DFT results

Compound  Space group  Case  Theory  Remark  Result  measured
BeTe  F-43m  carriers: holes  a model fitted to full electron-phonon transport (PBEsol, on bands fitted to HSE06's, with spin-orbit coupling)  -  best power factor with holes, as a mean over directions, by a model fitted to full matrix elements 36 μW/(cm K²)  -
Sc4MgSb5  Immm  -  r²SCAN+rVV10  -  states at Fermi level with spin-orbit coupling 0.25 per eV per atom  -
SnLa3Sb2  Immm  (100) face, d_slab = 9.0 Å  r2SCAN meta-GGA  -  surface electron affinity 3.63 eV  -
MnBaF6  R-3  -  HSE06 hybrid DFT  -  calculated least direct gap 5.61 eV  -
Zr2TiSnO8  P2  -  r2SCAN meta-GGA  signs depend on the cell's orientation  electrons' part of the Pockels coefficient (r22) -0.63 pm/V; electrons' part of the Pockels coefficient (r43) -0.35 pm/V; electrons' part of the Pockels coefficient (r32) -0.32 pm/V; electrons' part of the Pockels coefficient (r61) -0.04 pm/V; electrons' part of the Pockels coefficient (r12) -0.04 pm/V; electrons' part of the Pockels coefficient (r41) 0.08 pm/V  -
Ti3Sc4O12  P1  holes  r²SCAN + spin-orbit coupling  -  highest power factor over relaxation time (300 K) 17 ×10¹⁰ W/(m K² s); highest power factor over relaxation time (600 K) 20 ×10¹⁰ W/(m K² s); highest power factor over relaxation time (900 K) 20 ×10¹⁰ W/(m K² s)  -
Ag2PdTi3  P4/mmm  -  r2SCAN meta-GGA  -  formation energy -0.14 eV/atom  -
Fe5Ge  Cmmm  -  r2SCAN meta-GGA  -  lattice constant a 3.952 Å; lattice constant b 11.75 Å; lattice constant c 3.124 Å; density 8.058 g/cm³; mean distance to the nearest neighbour 2.493 Å  -
olivine-type Mg2GeSe4  -  -  AM05  -  formation energy -0.82 eV/atom  -
I-42d SiO2(001) on P42/mnm SnO2(100)  -  -  r²SCAN+rVV10 with HSE06 band edges  -  valence offset (film less substrate) -0.475 eV; conduction offset (film less substrate) 4.50 eV  -
In4HgP4S  R3m  Mg on the In site, at (0, 0, 0.6) on Wyckoff site 3a, growth optimized to form this defect  r²SCAN+rVV10 with HSE06 band edges  -  formation energy with Fermi level at valence band top (charge +1) 2.61 eV; formation energy with Fermi level at valence band top (charge 0) 2.15 eV; formation energy with Fermi level at valence band top (charge -1) 2.19 eV  -
ordered SnS0.75Te0.25  Amm2  +1.6% (100) biaxial strain  mBEEF  -  volume 28.0 Å³/atom  -
CsNH2SO3  P21/c  -  r2SCAN meta-GGA  -  elastic constant (C11) 39.2 GPa; elastic constant (C12) 16.1 GPa; elastic constant (C13) 10.4 GPa; elastic constant (C22) 38.0 GPa; elastic constant (C23) 6.3 GPa; elastic constant (C33) 20.7 GPa  -
CaEr2S4  Pnma  -  r2SCAN meta-GGA  -  highest polar longitudinal frequency 341 cm-1  -
Ca3Pd2Ag  P4/mmm  -  r2SCAN meta-GGA  -  interband ε2 (0.5 eV) 20; interband ε2 (0.75 eV) 28; interband ε2 (1 eV) 50; interband ε2 (1.25 eV) 38; interband ε2 (1.5 eV) 16; interband ε2 (2 eV) 5.9  -
B20 CoGe  P213  -  r2SCAN meta-GGA  -  mean phonon frequency 194 cm-1; Debye temperature of the mean phonon frequency 373 K; widest phonon gap 0 cm-1; zero point energy 36.1 meV/atom; isochoric specific heat at 298 K 0.350 J/(g K)  Debye temperature = 403 K (calorimetric, T^3 term of the low-temperature heat capacity)